stishovite (SiO2): theory against experiment

Volume. Calculations give 7.75 Å³/atom with DFT-HSE06, 7.75 Å³/atom with PBE0, 8.046 Å³/atom with DFT-PBE, 7.74 Å³/atom with r2SCAN+D4, 7.91 Å³/atom with B3LYP, 7.867 Å³/atom with DFT-PBEsol, 7.675 Å³/atom with DFT (LDA), 7.898 Å³/atom with BLYP+D4, 7.866 Å³/atom with AM05, 7.62 Å³/atom with r2SCAN0, 7.97 Å³/atom with vdW-DF-C09, 7.764 Å³/atom with rSCAN, 7.79 Å³/atom with DFT-r2SCAN and 7.766 Å³/atom with mBEEF. Experiment gives 7.77 Å³/atom (300 K, diffraction), 7.75 Å³/atom (diffraction), 7.76 Å³/atom (diffraction) and 7.79 Å³/atom (diffraction).

Bulk modulus. Calculations give 281.1 GPa with MACE-MPA-0 (machine-learned potential), 208.1 GPa with CHGNet 0.3.0 (machine-learned potential), 289 GPa with PET-MAD-S 1.6 (machine-learned potential), 313 GPa with DFT (LDA), 247.2 GPa with BLYP, 297.3 GPa with rigid-ion Morse (force field), 317 GPa with r2SCAN+rVV10, 310 GPa with DFT-r2SCAN, 315.7 GPa with r2SCAN+D3(BJ)-ATM, 310.2 GPa with SevenNet-0 (machine-learned potential), 281.1 GPa with PET-OMAD-S (machine-learned potential), 265.5 GPa with PET-OMat-S (machine-learned potential), 293.9 GPa with DFT-PBEsol and 269.9 GPa with DFT-PBE. In the lab it is 313 GPa (rutile type, single crystal, single-crystal XRD compression), 300 GPa (stishovite (rutile), piston displacement) and 305 GPa (stishovite, adiabatic).

C44. Calculations give 260.4 GPa with r2SCAN+D3(BJ)-ATM, 257 GPa with DFT-r2SCAN, 226.6 GPa with MACE-MPA-0 (machine-learned potential), 214.9 GPa with SevenNet-0 (machine-learned potential), 236.2 GPa with PET-OMAD-S (machine-learned potential), 129.3 GPa with rigid-ion Morse (force field), 229 GPa with DFT-PBE, 195.6 GPa with CHGNet 0.3.0 (machine-learned potential), 219.2 GPa with BLYP, 251.9 GPa with DFT (LDA), 256.1 GPa with PET-MAD-S 1.6 (machine-learned potential), 240.5 GPa with DFT-PBEsol and 228.8 GPa with PET-OMat-S (machine-learned potential). Experiment gives 258 GPa (single crystal, Brillouin scattering) and 252 GPa (stishovite (rutile structure), 298 K).

Entropy at 300 K. Calculations give 23.8 J/(K mol SiO2) with DFT-r2SCAN, 25.3 J/(K mol SiO2) with PET-OMAD-S (machine-learned potential), 24.77 J/(K mol SiO2) with DFT-PBEsol and 24.39 J/(K mol SiO2) with DFT (LDA). In the lab it is 6.13 cal/(mol K) (standard entropy, stishovite, 298 K) and 24 J/(mol K) (standard entropy, polycrystal, 298.15 K, thermal relaxation calorimetry).

Poisson's ratio. Calculations give 0.208 with r2SCAN+D3(BJ)-ATM, 0.215 with DFT (LDA), 0.226 with SevenNet-0 (machine-learned potential), 0.291 with rigid-ion Morse (force field), 0.204 with PET-OMat-S (machine-learned potential), 0.21 with MACE-MPA-0 (machine-learned potential), 0.209 with CHGNet 0.3.0 (machine-learned potential), 0.195 with PET-MAD-S 1.6 (machine-learned potential), 0.208 with PET-OMAD-S (machine-learned potential), 0.206 with DFT-r2SCAN, 0.21 with DFT-PBEsol, 0.201 with DFT-PBE and 0.198 with BLYP. In the lab it is 0.217 (single crystal, Hill average of measured single-crystal constants) and 0.204 (ultrasonic sound velocities).

C66. Calculations give 322 GPa with DFT-r2SCAN. In the lab it is 302 GPa (stishovite (rutile structure), 298 K), 310 GPa (stishovite, Brillouin scattering) and 321 GPa (single crystal, Brillouin scattering).

Cohesive energy. Calculations give 6.33 eV/atom with diffusion Monte Carlo on cohesion (with LDA's fixed nodes), 6.19 eV/atom with DFT-PBE, 6.372 eV/atom with AFQMC, 6.07 eV/atom with the RPA on formation and cohesion (on r2SCAN's orbitals), 6.33 eV/atom with DFT-r2SCAN and 6.47 eV/atom with r2SCAN+rVV10. Measurements give 1809.7 kJ/mol, or 6.252 eV per atom (stishovite, 298 K, enthalpy of atomisation from thermochemical data).

Lattice constant c. Calculations give 2.673 Å with DFT-r2SCAN, 2.693 Å with DFT-PBE, 2.683 Å with DFT-PBEsol, 2.662 Å with DFT-HSE06 and 2.673 Å with DFT (LDA). In the lab it is 2.665 Å (stishovite, 298 K, X-ray diffraction), 2.65 Å (stishovite, 298 K), 2.667 Å (stishovite) and 2.67 Å (stishovite, 298 K).

Highest zone-center phonon (calculated without LO-TO splitting). Calculations give 943.6 cm⁻¹ with DFT (LDA), 957.4 cm⁻¹ with DFT-r2SCAN, 925.9 cm⁻¹ with DFT-PBEsol, 965 cm⁻¹ with DFT-HSE06, 911.3 cm⁻¹ with PET-OMAD-S (machine-learned potential) and 905.3 cm⁻¹ with DFT-PBE. In the lab it is 966.2 cm⁻¹ (Raman) and 967 cm⁻¹ (rutile (stishovite), Raman scattering).

Formation energy. Calculations give -2.835 eV/atom with BLYP+D4, -3.163 eV/atom with DFT (LDA), -2.756 eV/atom with DFT-HSE06, -2.929 eV/atom with r2SCAN+D3(BJ)-ATM, -2.588 eV/atom with DFT-PBE, -2.936 eV/atom with rSCAN, -2.962 eV/atom with r2SCAN+rVV10, -2.774 eV/atom with SevenNet-0+D3(BJ) (machine-learned potential), -2.897 eV/atom with PBEsol+D3(BJ), -2.776 eV/atom with MACE-MPA-0 (machine-learned potential), -2.762 eV/atom with PBE0, -2.879 eV/atom with DFT-r2SCAN, -2.792 eV/atom with DFT-PBEsol and -2.57 eV/atom with BLYP. Experiment gives -874.4 kJ/mol, or -3.0207 eV/atom (formation enthalpy, stishovite, 298 K).